{"compound": "Ag₂B₂Se₃S", "space_group": "C2, monoclinic", "method": "r2SCAN", "bulk modulus K [GPa]": 81}
{"compound": "In(101) coating on BN(0001) (layered boron nitride type)", "method": "r2SCAN+rVV10 with HSE06 band edges", "electron injection barrier [eV]": 2.64}
{"compound": "hexagonal BN(0001) grown on SrGeTeO₆(0001)", "method": "r2SCAN+rVV10 with HSE06 band edges", "valence band offset of BN with respect to SrGeTeO₆ [eV]": -0.932, "conduction band offset of BN with respect to SrGeTeO₆ [eV]": -0.662}
{"compound": "zircon-type YVO₄", "system": "H interstitial (Hᵢ)", "method": "HSE06", "(+1/0) thermodynamic transition level above the valence band edge [eV]": 3.16, "(+1/0) thermodynamic transition level below the conduction band edge [eV]": 1.41}
{"compound": "Cs₂TlUCl₆", "space_group": "Pmmn, orthorhombic", "method": "r2SCAN+U", "magnitude of ms(U) with SOC [μB]": 2.59, "net spin moment with SOC [μB per formula unit]": 2.90}
{"compound": "Ca2Au4InGa3", "space_group": "P-4m2", "method": "r2SCAN", "plasma energy [eV]": 5.57, "√⟨v_F²⟩ [×10⁵ m/s]": 8.01, "figure of merit ρ0λ [×10⁻¹⁶ Ω m²]": 13.2, "minimum plasma frequency [eV]": 4.43, "maximum Drude plasma frequency [eV]": 6.06, "product of bulk resistivity and mean free path (ρ0λ) along the optimal axis [×10⁻¹⁶ Ω m²]": 10.8}
{"compound": "CuIn₂PSe₂", "space_group": "I-4m2, tetragonal", "system": "calculated at 300 K", "method": "r2SCAN+rVV10", "phonon frequency below which 50% of the heat is carried [cm⁻¹]": 29, "phonon frequency below which 90% of the heat is carried [cm⁻¹]": 74}
{"compound": "BaFe₂(P₂O₇)₂", "space_group": "P-1, triclinic", "system": "calculated at 600 K", "method": "r2SCAN+U", "frequency below which phonons contribute 50% of κL in 100 nm grains [cm⁻¹]": 82, "frequency below which phonons contribute 90% of κL in 100 nm grains [cm⁻¹]": 329}
{"compound": "Na₅CuO₂S", "space_group": "P4/mmm, tetragonal", "method": "r2SCAN", "dE_g/dP [meV/GPa]": 63.1, "theoretical bandgap volume deformation potential αV [eV]": -2.59, "theoretical change in the smallest direct energy gap per unit volumetric strain [eV]": -2.79, "bulk modulus of elasticity [GPa]": 41.1}
{"compound": "RhCu₅", "space_group": "Cmmm, orthorhombic", "method": "PET-MAD-S 1.6 (machine-learned potential)", "formation energy [eV per atom]": 0.0}
{"compound": "Si₅NbAl₂C₄", "space_group": "P3m1, trigonal", "method": "PET-OMAD-S (machine-learned potential)", "lowest ω_opt(Γ) (< 0 if imaginary) [cm⁻¹]": -26.92}
{"compound": "AgBi₃O₂(PO₄)₂", "space_group": "P1, triclinic", "system": "Bi self-interstitial (Biᵢ)", "method": "HSE06", "(+3/+1) thermodynamic transition level above the valence band edge [eV]": 2.21, "(+3/+1) thermodynamic transition level below the conduction band edge [eV]": 1.51}
{"compound": "Hf₂ZrNiPd₃As₄", "space_group": "Pm, monoclinic", "method": "r2SCAN", "electron occupation of the 5d subshell per hafnium atom": 3.1, "occupied Hf 5d band center relative to the Fermi level [eV]": -3.24, "electron occupation of the 4d subshell per zirconium atom": 3.0, "occupied Zr 4d band center relative to the Fermi level [eV]": -2.97, "electron occupation of the 3d subshell per nickel atom": 8.9, "occupied Ni 3d band center relative to the Fermi level [eV]": -2.03}
{"compound": "CsNiScS3", "space_group": "P21/m", "method": "r2SCAN+rVV10", "maximum spin moment within an atomic sphere [μB]": 1.10}
{"compound": "Mo₂SeS₃", "space_group": "P3m1, trigonal", "system": "Mo monovacancy (V_{Mo}), Wyckoff position 1b at (1/3, 2/3, 0.49)", "method": "r2SCAN+rVV10 with HSE06 band edges", "zero-phonon line energy E_ZPL for capture of an electron by the defect with charge 0 [eV]": 0.60, "E_rel (e⁻ capture at q = 0) [eV]": 0.08, "average vibrational quantum for electron capture by a centre of charge 0 [meV]": 23, "lower bound on the HR factor for electron capture at charge 0": 3.6, "classical CC-diagram barrier to nonradiative electron trapping by a defect of charge 0 [eV]": 0.81, "luminescence peak if a centre of charge 0 captures an electron radiatively [eV]": 0.52}
{"compound": "UPAs", "space_group": "P4/nmm", "system": "(100) surface, 7.6 Å film", "method": "PBEsol+SOC", "remark": "doubtful", "specific surface energy [J/m^2]": 1.6}
{"compound": "Sc₃Au₄Zn", "space_group": "P4/mmm, tetragonal", "method": "r2SCAN", "CIE L*": 77, "CIELAB a*": -1, "CIELAB yellow-blue coordinate b*": 8, "C* (CIELAB color)": 8}
{"compound": "CaLa₄Mg₅", "space_group": "P4/mmm, tetragonal", "method": "r2SCAN", "average Ca Bader charge [e]": 1.20, "average La Bader charge [e]": 0.64, "average Mg Bader charge [e]": -0.75}
{"compound": "antiperovskite Ca₃SnO", "space_group": "Pm-3m, cubic", "system": "(110) in-plane biaxial strain of +2.25%", "method": "r2SCAN+D3(BJ)", "volume [A^3/atom]": 23, "expt.": "unstrained Ca3SnO (Pm-3m): volume = 22.59 Å³/atom (diffraction)"}
{"compound": "Sc2ZrZn3", "space_group": "P4/mmm", "method": "r2SCAN", "shear modulus G [GPa]": 50.0, "Young's modulus E [GPa]": 127, "Poisson ratio": 0.27, "ρ_calc [g/cm^3]": 5.67, "bulk modulus of elasticity [GPa]": 91.5, "universal anisotropy index (5G_V/GR + KV/KR − 6)": 1.5}
{"compound": "Y₄Au₂Zn", "space_group": "R-3m, rhombohedral", "method": "r2SCAN", "electron occupation of the 4d subshell per yttrium atom": 2.2, "occupied Y 4d band center relative to the Fermi level [eV]": -2.00, "electron occupation of the 5d subshell per gold atom": 9.5, "occupied Au 5d band center relative to the Fermi level [eV]": -5.19, "electron occupation of the 3d subshell per zinc atom": 9.9, "occupied Zn 3d band center relative to the Fermi level [eV]": -7.33}
{"compound": "ScHfAg4", "space_group": "P4/mmm", "method": "r2SCAN", "closest Ag–Ag contact distance [Å]": 2.88, "shortest Hf–Ag bond length [Å]": 2.91, "shortest Sc–Ag bond length [Å]": 2.91}
{"compound": "AgPO3", "space_group": "P21/c", "system": "interstitial Cu", "method": "r2SCAN with HSE06 band edges", "remark": "further charges may be stable", "number of singly occupied orbitals in the +1 charge state": 0.00, "number of singly occupied orbitals in the 0 charge state": 1}
{"compound": "Pu₄PCl₅", "space_group": "C2/m, monoclinic", "method": "r2SCAN+rVV10", "theoretical bandgap energy [eV]": 0.1}